[r2SCAN+D3(BJ)-ATM] triclinic CdHgC4N4SeS3 [P1] (remark: doubtful: it includes the strain energy of another functional's geometry): excess enthalpy over a mechanical mixture of I-4 CdHgC4N4Se4 and I-4 CdHgC4N4S4 = 0.296 meV/atom
[r2SCAN meta-GGA] tetragonal CdZnSi2As4 [I-4]: NLO coefficient d_powder = 96.9 pm/V, maximum second-order NLO coefficient d for co-polarized fundamental and SH waves = 132 pm/V, nonlinear optical Miller delta δM = 0.089 pm/V
[r2SCAN meta-GGA] tetragonal PrFeGe3 [I4mm]: first-neighbor distance r(Fe–Ge) = 2.29 angstrom, first-neighbor distance r(Pr–Ge) = 3.15 angstrom
[r2SCAN+rVV10] hexagonal barium iodide: average volume per atom = 41.4 Å³/atom [measured: BaI2 (Pnma): volume 42.18 Å³/atom (diffraction)]